First-principles data

| Compound | Space group | experiment | Theory | Result |
|---|---|---|---|---|
| ZnIn2S4 | I-42m | ZnIn2S4 (R3m): volume 22.90 Å³/atom (diffraction) | r²SCAN | atomic volume 24 Å³ per atom |
| Na2YAsO4 | P2/m, No. 10 | - | r2SCAN+D3(BJ) | hole effective mass mh* harmonically averaged over directions 1.024 m_0 |
| ThPtIn | P-62m | - | PBEsol with spin–orbit coupling | plasma energy ħω_p 2.6 eV; rms Fermi velocity 0.35 ×10⁶ m/s; Fermi-level density of states g(EF) summed over spin 0.51 per eV per atom; electron–phonon coupling constant λ 0.38; λtr 0.40; phonon energy at 50% of the integrated transport EPC strength λtr 9.3 meV |
| PtAlO2 | R-3m, No. 166 | - | r²SCAN | free-carrier plasma energy without interband screening 4.85 eV; lowest principal unscreened plasma frequency 0.49 eV; lowest plasmon frequency 5.35 eV; LSPR quality factor −ε′/ε″ (λ = 633 nm) 0.06; αs (opaque sample) 53 %; VLT (10 nm film) 66 % |